Simulation summary

## C17H23Cl2N3O2Zn (P1, no. 1)
r2SCAN+rVV10 results
volume: 9 Å³/atom
measured: volume 10.04 Å³/atom (150 K, diffraction)

## Ge8Se7S (P-1, no. 2), interstitial H, at the allowed chemical potentials that minimize its formation energy
r2SCAN+rVV10 with HSE06 band edges results
defect formation energy E^f for a mid-gap Fermi level: 1.55 eV

## SrAl2SiO3N2 (P2_12_12_1, no. 19)
diffusion Monte Carlo on cohesion (with LDA's fixed nodes, against r2SCAN) results
cohesive energy correction ΔE_coh from diffusion quantum Monte Carlo: 0.00 eV per atom

## cesium vanadium oxide (Cs2V4O9) (P4_2/m, no. 84), for T = 600 K
r2SCAN+U results
median velocity of phonons carrying heat along the best-conducting direction: 1.4 km s⁻¹
median τ of heat-carrying phonons along the κ_max direction: 0.60 ps